Computed values

Within DFT-HSE06, SrAgP (P6$_{3}$/mmc, #194) is found to have an electronic part of the relative permittivity (ε$_{el}$) of 9.89, a real part of the refractive index of 3.14, a birefringence of 0.548, a sub-bandgap reflectance of 0.268 and an electronic part of the polarisability (α$_{el}$) of 12.5 Å³ per formula unit. Within DFT-r2SCAN, Sr2TmSbO6 (P21/c) is found to have an electronic part of the relative permittivity (ε$_{el}$) of 3.70, an ε$_{0}$ − ε$_{∞}$ of 13.0, a real part of the refractive index of 1.92, a birefringence of 0.009, a sub-bandgap reflectance of 0.100 and an electronic part of the polarisability (α$_{el}$) of 15.6 Å³ per formula unit. Within DFT-r2SCAN, MgSiO3 (Pbca) is found to have an electronic part of the relative permittivity (ε$_{el}$) of 2.73, an ε$_{0}$ − ε$_{∞}$ of 4.19, a real part of the refractive index of 1.65, a birefringence of 0.008, a sub-bandgap reflectance of 0.061 and an electronic part of the polarisability (α$_{el}$) of 4.55 Å³ per formula unit. As measured, MgSiO3 (Pbca) has an electronic permittivity of 2.66 (along c, 60 K, polarised infrared reflectance), a refractive index of 1.659 (enstatite, at 589 nm, mean index) and a size of the birefringence of 0.009 (enstatite (orthorhombic)). Within DFT-HSE06, PdP2S6 (C2) is found to have an electronic part of the relative permittivity (ε$_{el}$) of 8.91, a real part of the refractive index of 2.98, a birefringence of 0.953, a sub-bandgap reflectance of 0.248 and an electronic part of the polarisability (α$_{el}$) of 32.5 Å³ per formula unit. Within PBEsol+U, V3O4F2 (Pmn21) is found to have an electronic part of the relative permittivity (ε$_{el}$) of 11.5, an ε$_{0}$ − ε$_{∞}$ of 10.6, a real part of the refractive index of 3.39, a birefringence of 1.000, a sub-bandgap reflectance of 0.297 and an electronic part of the polarisability (α$_{el}$) of 17.5 Å³ per formula unit. AgCuCr$_{2}$O$_{4}$ (P$\bar{6}$m2, #187) was studied in DFT-HSE06, where its electronic part of the relative permittivity (ε$_{el}$) equals 5.73, its real part of the refractive index equals 2.39, its birefringence equals 0.193, its sub-bandgap reflectance equals 0.169 and its electronic part of the polarisability (α$_{el}$) equals 13.4 Å³ per formula unit. Within r2SCANh, AgZn$_{2}$GaSe$_{4}$ (I$\bar{4}$, #82) is found to have an electronic part of the relative permittivity (ε$_{el}$) of 6.62, a lowest optical phonon frequency ω$_{opt}$(Γ) of 51 cm-1 and a frequency of the highest optical mode at the Γ point (LO–TO splitting included) of 267 cm-1. AlCr$_{2}$VO$_{6}$ (R3, #146) was studied in r2SCAN+U and HSE06, where its electronic part of the relative permittivity (ε$_{el}$) equals 4.76, its ε$_{0}$ − ε$_{∞}$ equals 7.20, its real part of the refractive index equals 2.18, its birefringence equals 0.014, its sub-bandgap reflectance equals 0.138 and its electronic part of the polarisability (α$_{el}$) equals 12.6 Å³ per formula unit.